First-principles data

DFT-r2SCAN run on ScSrS2 [No. 166] finished: formation energy = -2.21 eV per atom
DFT-r2SCAN run on Zn2Au7Ca2 [No. 12] finished: formation energy = -0.49 eV per atom
LAK run on SrSbAsO6 [No. 149] finished: formation energy = -2.10 eV per atom
r2SCAN+rVV10 run on C6H8N4O2 [No. 14] finished: formation energy = -0.30 eV per atom
vdW-DF2 run on Zr4CoN5 [No. 87], ferromagnetic order (remark: doubtful: it includes the strain energy of another functional's geometry) finished: formation energy = -1.53 eV per atom
DFT-PBEsol run on InHg2AgSe4 [No. 121] finished: formation energy = -0.29 eV per atom
DFT-r2SCAN run on triclinic Al11Mn4, NSP calculation finished: formation energy = -0.17 eV per atom; vs lab value: Al11Mn4 (P-1): formation enthalpy -318.1 kJ/mol
DFT-r2SCAN run on LuPt7 [Fm-3m] finished: formation energy = -0.54 eV per atom
PET-OMat-S (machine-learned potential) run on W4Mo2TaNb2 [No. 12] finished: formation energy = -0.07 eV per atom
SevenNet-l3i5+D3(BJ) (machine-learned potential) run on GaSr2BaO4F [No. 140] finished: formation energy = -2.89 eV per atom
PET-MAD-S 1.6 (machine-learned potential) run on ZnCd4S4Se [No. 160] finished: formation energy = -0.84 eV per atom
DFT-r2SCAN run on BiCu5Y12 [No. 71] finished: formation energy = -0.24 eV per atom
SevenNet-0 (machine-learned potential) run on Ba2MgS2Br2 [I4/mmm] finished: formation energy = -2.00 eV per atom
DFT-r2SCAN run on CuFeSb2 [No. 164] finished: formation energy = 0.09 eV per atom
SG4 run on AlPd4Mg3 [No. 139] finished: formation energy = -0.74 eV per atom
DFT-HSE06 run on Ag2Hg7 [No. 162] finished: formation energy = 0.06 eV per atom
PET-MAD-S 1.6 (machine-learned potential) run on Ga3BNAs3 [Amm2] finished: formation energy = -0.23 eV per atom
DFT-r2SCAN run on MgMn2Ga2 [P4/mbm] finished: formation energy = -0.17 eV per atom
DFT-r2SCAN run on In2Pd3Na3 [No. 189] finished: formation energy = -0.37 eV per atom
r2SCAN+rVV10 run on Ni2V2CaBaSb4 [No. 21] finished: formation energy = -0.48 eV per atom
r2SCAN+U run on CaNi0.5Fe0.5Si2O6 [No. 15], randomly substituted solid solution finished: formation energy = -2.90 eV per atom
r2SCAN+rVV10 run on Ca3GeCl8 [No. 166] finished: formation energy = -2.30 eV per atom
r2SCAN+rVV10 run on Fr2MnPo2 [Ibam] finished: formation energy = -0.87 eV per atom
DFT-HSE06 run on B4Al3NP6 [No. 160] finished: formation energy = -0.42 eV per atom